Within r2SCAN, Ta2CN (P3m1) (under biaxial strain of -2% in the (0001) plane) is found to have a lattice constant a of 3.186 Å, a unit cell dimension c of 5.992 Å, a theoretical density of 12.23 g/cc, an average nearest-neighbour interatomic distance of 2.034 Å, a minimum distance from N to its nearest neighbors of 2.028 Å and a maximum first-shell bond length around nitrogen of 2.091 Å.
InSiS3 (P-31m) was studied in HSE06+D3, where its lattice constant a equals 6.188 Å, its unit cell dimension c equals 6.693 Å, its theoretical density equals 3.578 g/cc, its average nearest-neighbour interatomic distance equals 2.235 Å, its minimum distance from In to its nearest neighbors equals 2.659 Å and its maximum first-shell bond length around indium equals 2.659 Å.
M'-YTaO4 was studied in HSE06, where its lattice constant a equals 5.110 Å, its b-axis lattice constant equals 5.477 Å, its unit cell dimension c equals 5.291 Å and its angle between the a and c axes equals 96.49 deg. Experimentally, YTaO4 (P2/c) has a = 5.11, c = 5.292 Å (XRD, on the paper's own axes).
Within revPBE+D3, KBO2 (R-3c) is found to have a lattice constant a of 12.914 Å and a unit cell dimension c of 7.242 Å. In experiments on it, a = 12.79, c = 7.33 Å.